DFT results

In experiments on CrN (Fm-3m), the ordered moment is 2.4 μB (for Cr, in the orthorhombic phase below the Néel point, by neutron diffraction).
Task: estimate the WC result for rock-salt CrN (#225) (remark: not the ground state).
Answer: density of states within about 0.2 eV of the Fermi energy 1.199 states/eV per atom, avg. Fermi velocity vF 2.347 10⁵ m/s, spin polarization near the Fermi level 66.34 % and largest atomic spin magnetic moment 2.134 μB

Task: estimate the DFT (PBE) result for delta-NTi.
Answer: density of states within about 0.2 eV of the Fermi energy 0.425 states/eV per atom and avg. Fermi velocity vF 7.029 10⁵ m/s